Ta
First ionisation energy: 7.55 eV

W
First ionisation energy: 7.86 eV